Computed values

Within r2SCAN, silver tetracyanoborate (AgBC4N4) (P-43m) is found to have an energy offset between the first and second valence bands of 0.00 eV.
Within r²SCAN+rVV10, Ba3HfP3 (P21/c) is found to have a volume per atom of 32.2 Å³/atom.
monolayer phosphorene on Au(111) was studied in r²SCAN+rVV10, where its unrelaxed work of separation W_sep equals 0.895 J m⁻², its monolayer–substrate separation equals 2.64 Å, its WF of the contact equals 5.27 eV and its vacuum level shift on adding the 2D layer equals -0.531 eV.
LiCe2Ir4Si3 (P-4m2) was studied in r2SCAN, where its E_form equals -1.01 eV/atom.
Negative charge carriers (e⁻) in Pt2CdZn (P4/mmm) was studied in r²SCAN + SOC (remark: The undoped crystal's own electrons and holes change the coefficient by 10 μV/K or more up to 10²¹ per cm³ at 300 K, up to 10²¹ at 600 K and up to 10²¹ at 900 K, and the second set's often at heavier doping and lower temperature too. Those values hang on the overlap, and on giving electrons and holes the same relaxation time), where its Seebeck coefficient at 900 K and a carrier concentration of 1e+18 cm⁻³ equals 0 uV/K, its Seebeck coefficient at 900 K and a carrier concentration of 1e+19 cm⁻³ equals 0 uV/K, its Seebeck coefficient at 900 K and a carrier concentration of 1e+20 cm⁻³ equals 0 uV/K and its Seebeck coefficient at 900 K and a carrier concentration of 1e+21 cm⁻³ equals -1 uV/K.
La3Al2O7 (I4/mmm) was studied in r2SCAN, where its volume-normalised absorption cross-section of a small spherical particle in water over 400–700 nm equals 8.5 μm²/μm³ and its volume-normalised absorption cross-section of a small spherical particle in water over 700–1350 nm equals 8.6 μm²/μm³.
Rb2KAgCl4 (Cmcm) was studied in r²SCAN+rVV10, where its E_form equals -1.83 eV/atom.
Pd substituting for Zn in zinc-blende ZnS (F-43m) (1 in 16) was studied in r²SCAN+D3(BJ)-ATM, where its substitution energy E_sub equals 2.97 eV.
Within r2SCAN, C substituting for O paired with Sn substituting for In in bixbyite indium oxide (remark: C_O–Sn_In(+5) may not be converged) is found to have a metastable (+5/+6) CTL above the VBM of -0.41 eV and a metastable (+4/+5) CTL above the VBM of 1.55 eV.
ScSb(100) [Fm-3m]/Si3Ge(110) [P-4m2] [diamond structure (100)] was studied in r²SCAN+rVV10 with HSE06 band edges (remark: this method failed a lab check: a barrier's change between two metals on one substrate), where its n-type SBH equals 0.592 eV and its p-type SBH equals 0.232 eV.
LaPdP (P6_3/mmc) was studied in r2SCAN, where its E_form equals -1.44 eV/atom.
Within r²SCAN+rVV10, C32H28N2S4 (P-1) is found to have a zz component of the N electric-field-gradient tensor in its principal axis system of -9.86 ×10²¹ V/m², an electric field gradient asymmetry η at the nitrogen nucleus of 0.35, a N NQCC (absolute value) of 4.87 MHz and a highest pure quadrupole resonance frequency of nitrogen of 4.08 MHz.
LiTaF6 (R-3) was studied in r2SCAN, where its calculated lowest direct bandgap equals 7.17 eV and its calculated Eg (with SOC) equals 6.97 eV.
Within r2SCAN, the NaAg3O2(1 0 0) surface (Ibam) is found to have a surface energy per unit area of 0.71 J m⁻².
Ba3Cu2Ga3 (C2/m) was studied in r2SCAN, where its elastic modulus c11 equals 52.4 GPa, its elastic modulus c12 equals 26.9 GPa, its elastic modulus c13 equals 13.4 GPa, its elastic modulus c22 equals 78.3 GPa, its elastic modulus c23 equals 16.5 GPa and its elastic modulus c33 equals 56.9 GPa.
Na2InPuBr6 (R3) was studied in r²SCAN+U, where its energy above hull (E_hull) equals 18 meV/atom and its volumetric mass density equals 4.31 g cm⁻³.
Within r²SCAN+rVV10 with HSE06 band edges, F-43m GaP(110) on R-3c Ga2O3(01-12) is found to have a VBM of GaP relative to Ga2O3 of 3.20 eV and a CBM of GaP relative to Ga2O3 of 0.78 eV.
Within r2SCAN, cobalt thiogallate (CoGa2S4) (I-42m) is found to have a Ga NQCC (absolute value) of 1.58 MHz, a highest pure quadrupole resonance frequency of gallium of 0.790 MHz, a zz component of the S electric-field-gradient tensor in its principal axis system of -10.1 ×10²¹ V/m², an electric field gradient asymmetry η at the sulfur nucleus of 0.56, a S NQCC (absolute value) of 17.0 MHz and a highest pure quadrupole resonance frequency of sulfur of 8.94 MHz.
Within r²SCAN+rVV10 with HSE06 band edges, a ZnS(110) [F-43m]/BeSe(110) [F-43m] heterostructure is found to have a VBM of ZnS relative to BeSe of -0.54 eV.
Within r²SCAN+rVV10, C22H24N4O10 (P-1) is found to have a Bader volume averaged over C sites of 8.4 Å3, a Bader volume averaged over H sites of 5.4 Å3, a Bader volume averaged over O sites of 17.5 Å3 and a Bader volume averaged over N sites of 12.5 Å3.
Within SG4, YLuLa2O6 (P-3m1) is found to have an index of refraction n for 193 nm light of 2.275, a k at 193 nm of 1.387, a polarization-averaged long-wavelength refractive index of 2.111 and a linear birefringence (e-ray index minus o-ray index) of -0.057.
Within r²SCAN with HSE06 band edges, Zr vacancy in Ca3HfZr2N6 (C2/m) (in the growth that favours it most) (remark: further charges may be stable) is found to have an E_f(q = +2, EF = E_VBM) of 4.89 eV, an E_f(q = 0, EF = E_VBM) of 7.27 eV, an E_f(q = -2, EF = E_VBM) of 9.02 eV, an E_f(q = -3, EF = E_VBM) of 9.16 eV and an E_f(q = -4, EF = E_VBM) of 10.02 eV.
Within PBEsol, MnAl6Pb2 (P-62m) is found to have a mean density of states in a window of roughly ±0.2 eV centred on EF of 0.369 states/eV per atom, a spin polarization near EF of -11.40 %, a modulus of rigidity (Hill average) of 23.06 GPa, an E_Hill of 61.80 GPa, a single-crystal elastic constant C11 of 93.49 GPa and a single-crystal elastic constant C12 of 62.79 GPa.
Within r²SCAN+rVV10, RbO(001) [Immm]/AlGaAs2(100) [P-4m2] [zincblende (110)] is found to have an ideal work of separation (W_sep) of 0.43 J m⁻², a shortest nearest-neighbor distance across the interface of 3.78 Å and an interface dipole of -3.06 eV.
Within r2SCAN, LiNbIrAl (P4/nmm) is found to have a volume per atom of 15.2 Å³/atom.
Within r2SCAN, BaZnPb (P6_3/mmc) is found to have a volume per atom of 33.0 Å³/atom. In experiments on it, the volume is 32.34 Å³/atom (diffraction).
amorphous 49.3In2O3-50.7SnO2 (mol%) was studied in r²SCAN+rVV10 (remark: a learned potential made the glass; this method failed its lab check; its conductivities tend to be low), where its AF thermal conductivity at 100 K equals 0.441 W/m-K, its AF thermal conductivity at 150 K equals 0.576 W/m-K, its AF thermal conductivity at 200 K equals 0.670 W/m-K, its AF thermal conductivity at 250 K equals 0.736 W/m-K, its AF thermal conductivity at 400 K equals 0.836 W/m-K and its AF thermal conductivity at 500 K equals 0.865 W/m-K.
CsVS2 (C2/c) (at 600 K) was studied in r²SCAN+rVV10, where its size of cubic forces relative to harmonic forces in per cent for classical thermal motion equals 27, its percent of heat-carrying phonon scattering due to four-phonon processes equals 25 and its wave-like tunneling share of κL in percent equals 11.
Within r2SCAN, open-framework silicon (Si24) is found to have a nearest-neighbour Si–Si distance of 2.34 Å.
A Mg monovacancy in Mg2P2Se6 (R-3) was studied in r²SCAN+rVV10 with HSE06 band edges (remark: further charges may be stable), where its number of unpaired electrons in the +1 charge state equals 1, its number of unpaired electrons in the 0 charge state equals 0.00, its number of unpaired electrons in the -1 charge state equals 1 and its number of unpaired electrons in the -2 charge state equals 0.00.
the SrCa3Mg8(0001) surface (R3m) (a half-occupied layer of Sr termination above Mg) was studied in r2SCAN, where its E_vac − EF equals 2.93 eV.
Cs2SrAs2O6 (R-3m) was studied in r²SCAN shifted to the HSE06 gap, where its ordinary-ray index of refraction at a wavelength of 589 nm equals 1.77 and its refractive index along the c axis at 589 nm equals 1.80.